The element thulium (Tm) has a first ionization potential of 6.18 eV. For ytterbium (Yb), the first ionization potential is 6.25 eV. Lutetium (Lu)'s first ionization potential is 5.43 eV. Hafnium (Hf) has a first ionization potential of 6.83 eV.